HSE06 predicts that rhombohedral CuIn2Bi in R3m (+2.4% biaxial strain in the (0001) plane) has a computed band gap of 0.00 eV.
PBE0 gives α-lithia (+0.8% uniaxial strain along [110]) a computed band gap of 7.34 eV. Measurements on unstrained Li2O (Fm-3m) find an optical gap of 6.6 eV (optical absorption).
HSE06 gives Rb3HgGe2Br9 in P-3m1 a computed band gap of 1.04 eV.
HSE06 predicts that orthorhombic SrCaMg2Ag4 in Pmm2 has a computed band gap of 0.00 eV.